First-principles data

## Ac2CuGaO6 (space group P4/mmm)
r2SCAN shifted to the HSE06 gap results
refractive index at long wavelengths: 2.70
electronic permittivity: 7.30
refractive index at 589 nm: 3.77
birefringence at long wavelengths: 0.440
birefringence at 589 nm: 1.516
onset of direct absorption at 1 per μm: 2.26 eV

## YCu5S4 (space group Immm)
HSE06 results
calculated band gap: 1.36 eV

## BiGaO2S (space group #99), electrons
r2SCAN + SOC results
Seebeck coefficient at 900 K (doping 1e+18 per cm³): -502 μV/K
Seebeck coefficient at 900 K (doping 1e+19 per cm³): -307 μV/K
Seebeck coefficient at 900 K (doping 1e+20 per cm³): -137 μV/K

## WSnS4 (space group #59), sheet, layer count 2
rVV10 results
cleavage energy: 0.46 J/m²

## MgTiPd4 (space group #65)
HSE12 results
calculated band gap: 0.00 eV

## PtCu2Zn4 (space group I4/mmm)
r2SCAN results
plasma frequency: 5.24 eV
rms Fermi velocity: 7.91 ×10⁵ m/s
resistivity times mean free path: 15.5 ×10⁻¹⁶ Ω m²
lowest plasma frequency: 4.67 eV
highest plasma frequency: 6.21 eV
resistivity times mean free path along best axis: 12.3 ×10⁻¹⁶ Ω m²

## NaPr2IrO6 (space group #14)
r2SCAN results
volume: 13.1 Å³ per atom
measured: volume 13.03 Å³/atom (diffraction)

## SrCu2Ga5 (space group #71)
r2SCAN results
shear modulus: 42.9 GPa
Young's modulus: 107 GPa
Poisson ratio: 0.25
density: 6.58 g/cm³
hydrostatic bulk modulus: 71.8 GPa
universal anisotropy index: 0.24